Calculated properties

[DFT-r2SCAN] NaZn₂AlS₄ (space group I4̄2m): volumetric mass density = 3.05 g/cm3, formation energy with respect to competing phases = 52 meV/atom, cohesion energy = 3.58 eV atom⁻¹
[DFT (LDA)] RhAl₃ (space group P6̄m2): lowest zone-center optical phonon frequency (negative if imaginary) = 103.8 1/cm
[r2SCAN+rVV10] LiBaSb (space group Pnma): volumetric mass density = 4.83 g/cm3, formation energy with respect to competing phases = 5 meV/atom, cohesion energy = 3.36 eV atom⁻¹
[DFT-PBEsol] BTO (space group P4mm): cell volume per atom = 12.7 Å^3/atom [measured: BaTiO3 (R3m): volume 12.83 Å³/atom (diffraction)]
[r2SCAN+rVV10] ilmenite NiTiO3 (space group R-3): net magnetization = 0.00 μ_B/atom [measured: saturation moment per atom 0.446 μB (in a saturating field, 1.5 K, pulsed-field magnetisation)]
[HSE06 with charged-cell correction] MoTe₂–MoSe₂ alloy (10% MoSe₂) doped with Nb to 10^20.2 cm⁻³, grown at 800 °C, anion share 0.6 and a hydrogen partial pressure of 10^−0.5 bar, with a post-growth anneal at 650 °C: thermal ionisation energy of the acceptor = 0.112 eV
[DFT-r2SCAN] Ti₂NbSn (space group Fm3̄m) (remark: the magnetic order is undecided): net magnetization = 0.00 μ_B/atom
[DFT-r2SCAN] Zr₃B₄C (space group R3̄m): cell volume per atom = 11.0 Å^3/atom
[DFT-r2SCAN] Zr₂BS MAX phase, no spin: volumetric mass density = 5.65 g/cm3, cohesion energy = 6.51 eV atom⁻¹, DOS at E_F = 0.40 per eV per atom
[DFT-PBE] NiWN₂ (space group P6̄m2): volumetric mass density = 10.00 g/cm3, cohesion energy = 6.02 eV atom⁻¹, DOS at E_F = 0.92 per eV per atom
[DFT-r2SCAN] Li₂MgRu (space group Fm3̄m): calculated band gap = 0.00 eV
[DFT-r2SCAN] YScCo2Ge4 (space group P21/m): volumetric mass density = 6.64 g/cm3, formation energy with respect to competing phases = 46 meV/atom, cohesion energy = 4.67 eV atom⁻¹, DOS at E_F = 0.46 per eV per atom